calcium platinum phosphide Ca₂Pt₄P₃ (I4̄m2, #119) | r2SCAN | mean Ca Bader volume 12.6 Å3 | mean Pt Bader volume 22.0 Å3 | mean P Bader volume 15.8 Å3
PrCuS2 (P21/c) | r2SCAN | Pr RMS displacement per axis at 0 K 0.035 Å | Cu RMS displacement per axis at 0 K 0.054 Å | S RMS displacement per axis at 0 K 0.050 Å
lanthanum cobalt germanide La₂Co₃Ge (R3̄m, #166) | HSE06 | mean atomic volume 16.7 Å³ per atom
Rb4AuHBr2 (P2/m) | r2SCAN+rVV10 | electric field gradient V_zz at H -0.007 ×10²¹ V/m² | magnitude of the H quadrupole coupling constant 0.0005 MHz | position of the highest-frequency peak in the hydrogen NQR spectrum 0.0004 MHz
amorphous La2Si2O7, Ba on La's site, mean over sites, Fermi level at the valence band's top, against bcc Ba and double hcp La | r2SCAN (remark: the same calculation in HSE06 failed its lab check; a learned potential made the glass) | ΔH_f of the defect, charge state 0 3.77 eV | ΔH_f of the defect, charge state -1 4.26 eV
La2Mn3Cu9P7 (P-6) | phonons alone in PBEsol, with the spins held in order, at 300 K | electronic mean free path ℓ (300 K, phonon scattering only) 3.6 nm | resistivity due to electron-phonon scattering at 300 K 183.33 μΩ cm
intermetallic UPd₅Ag₂ (I4/mmm, #139) | r2SCAN | highest magnetic moment on any atom 1.84 μB | J_s 0.00 T | abs(P(E_F)) 0.00 % | magnetic energy difference ΔE = E_other − E_FM (lowest-energy other order) -5 meV per magnetic atom
InO₆SbSr₂ (C2/m, #12), N at the O position (3-fold site), 1 out of 18 | HSE06 (remark: doubtful: it includes the strain energy of another functional's geometry) | ΔE_sub 5.16 eV
ordered Ga₀.₇₅Al₀.₂₅Sb (P4̄3m, #215), (210) surface, half a plane of Ga termination above half a plane of Sb, Ga (out of GaAl) and 2 Sb, from the bulk band edges | HSE06 | valence band maximum below the vacuum level 4.59 eV
Au3AgIn3Sb2 (I-4m2), -2% biaxial strain in the (110) plane | LDA | DOS within ~0.2 eV of E_F 0.285 states/eV per atom
intermetallic Pr₂Pt₂In (P4/mbm, #127), (100) surface | PBEsol | work function Φ 3.77 eV
2H-WTe2 (P63/mmc), -1.5% uniaxial strain along [11-20] | r2SCAN+rVV10 | reflectivity at 589 nm 42.43 % | real part of the complex refractive index at 589 nm 4.414 | optical extinction coefficient at a wavelength of 589 nm 1.166 | real part of the complex refractive index at 193 nm 1.387 | optical extinction coefficient at a wavelength of 193 nm 2.159
Pd5Pt6In (Immm) | r2SCAN | ε_1 at 633 nm -18 | Im(ε) at 633 nm 20
KCa2ReN4 (Pmn21) | r2SCAN shifted to the HSE06 gap | refractive index for 589 nm light polarised parallel to the a-axis 2.28 | refractive index along the b axis at 589 nm 2.28 | RI at 589 nm (along c) 2.26
rubidium strontium titanium arsenide Rb₄Sr₂TiAs₄ (Cc, #9) | r2SCAN+rVV10 | nearest-neighbour bond length d(Ti–As) 2.46 Å | nearest-neighbour bond length d(Sr–As) 3.13 Å | nearest-neighbour bond length d(Rb–As) 3.34 Å
shandite-type In₂Ni₃Se₂ | r2SCAN | total e–ph coupling constant 0.32 | partial λ of the lowest three phonon branches relative to λ_tot 24 % | superconducting T_c 0.00 K | anisotropic superconducting transition temperature 0.00 K | electronic specific heat coefficient γ including electron-phonon enhancement 12 mJ/(K² mol of formula units) | sum of the spin-up and spin-down DOS at the Fermi energy 0.54 per eV per atom
tantalum sulfide TaS₄ (C2/c, #15), conduction electrons | r2SCAN with spin–orbit coupling (remark: The undoped crystal's own electrons and holes change the coefficient by 10 μV/K or more up to 10¹⁸ per cm³ at 600 K and up to 10¹⁹ at 900 K, and the second set's often at heavier doping and lower temperature too. Those values hang on the gap, and on giving electrons and holes the same relaxation time. r2SCAN usually makes a gap too narrow. HSE06 gives these bands a gap of 1.29 eV) | peak τ-scaled power factor σS²/τ at 300 K 9.9 ×10¹⁰ W/(m K² s) | peak τ-scaled power factor σS²/τ at 600 K 29 ×10¹⁰ W/(m K² s) | peak τ-scaled power factor σS²/τ at 900 K 42 ×10¹⁰ W/(m K² s)
intermetallic TaPt₂ (I4/mmm, #139) | r2SCAN | mean atomic volume 16.2 Å³ per atom [measured: TaPt2 (Cmcm): volume = 15.90 Å³/atom (diffraction)]
intermetallic Sc₄Mg₃Ga (P4/mmm, #123) | r2SCAN | G 32.2 GPa | Young's modulus (Y) 81.3 GPa | Poisson ratio 0.26 | density 3.04 g/cm3 | inverse volume compressibility 57.1 GPa | universal anisotropy index (5G_V/G_R + K_V/K_R − 6) 4.6
HfAu2 (I4/mmm), compare: elements | RPBE | RPBE equilibrium volume 19.19 Å³ per atom | RPBE formation energy -0.543 eV/atom | RPBE max. site moment 0.00 μB
B₄Fe₃LaO₁₂ (R32, #155) | r2SCAN+U | average QTAIM charge of La 2.25 e | average QTAIM charge of Fe 2.02 e | average QTAIM charge of B 2.42 e | average QTAIM charge of O -1.50 e
NdCuW2O8 (P-1) | r2SCAN | single-crystal elastic constant C45 -16.5 GPa | single-crystal elastic constant C46 -3.5 GPa | single-crystal elastic constant C56 7.3 GPa
intermetallic V₂Mn₃Ga₃ (Immm, #71) | r2SCAN | orbital-resolved DOS at E_F for V 3d (eV⁻¹ per V atom) 0.35 | orbital-resolved DOS at E_F for Mn 3d (eV⁻¹ per Mn atom) 0.38 | orbital-resolved DOS at E_F for Ga 4s (eV⁻¹ per Ga atom) 0.020 | orbital-resolved DOS at E_F for Ga 4p (eV⁻¹ per Ga atom) 0.14
lithium lead copper fluoride Li₄PbCu₃F₁₂ (Im3̄, #204) | r2SCAN+U | per-atom electron population of the occupied Pb(6s) states 1.9 | band center ε_6s − E_VBM of occupied Pb states -4.19 eV | per-atom electron population of the occupied Pb(6p) states 0.7 | band center ε_6p − E_VBM of occupied Pb states -3.31 eV | per-atom electron population of the occupied Cu(3d) states 9.1 | band center ε_3d − E_VBM of occupied Cu states -2.69 eV
titanium manganese zinc carbide Ti₂Mn₄Zn₃C₃ (C2/c, #15) | r2SCAN | electric field gradient V_zz at Ti 1.90 ×10²¹ V/m² | quadrupole asymmetry parameter for titanium 0.19 | magnitude of the Ti quadrupole coupling constant 11.4 MHz | position of the highest-frequency peak in the titanium NQR spectrum 2.43 MHz
intermetallic Mg₅Pd₆Pt (Immm, #71) | r2SCAN | orbital-resolved DOS at E_F for Pd 4d (eV⁻¹ per Pd atom) 0.13 | orbital-resolved DOS at E_F for Pt 5d (eV⁻¹ per Pt atom) 0.42
rutile GeO₂ (P4₂/mnm, #136), hole carriers | PBEsol on HSE06 bands | drift mobility along the a axis at 300 K 39 cm2/V·s | drift mobility μ_c along c at T = 300 K 35 cm2/V·s
K6InF12 (R-3) | r2SCAN | J_s 0.097 T
C₁₂H₁₂N₂O₃S (P1̄, #2) | r2SCAN+rVV10 | E_hull 322 meV atom⁻¹ | crystal binding energy relative to isolated atoms 4.84 eV/atom | density 1.54 g/cm3
intermetallic BaPb₂ (P3̄m1, #164) | r2SCAN | elastic constant C44 24.67 GPa | ν_VRH 0.282 | longitudinal sound speed in the polycrystalline material 2.638 km/s | polycrystalline shear wave velocity 1.454 km/s | θ_D from elastic constants 143.5 K
intermetallic BaZrIrAl (F4̄3m, #216) | r2SCAN | mean nearest-neighbour distance 2.994 Å | cell parameter a 6.913 Å | average Ba-site bond length (8 nearest neighbors) 2.994 Å
intermetallic Y₅MgIn₃ (P6₃/mcm, #193) | r2SCAN | single-crystal elastic constant C11 113 GPa | single-crystal elastic constant C12 45.4 GPa | single-crystal elastic constant C13 24.1 GPa | single-crystal elastic constant C33 103 GPa | single-crystal elastic constant C44 39.1 GPa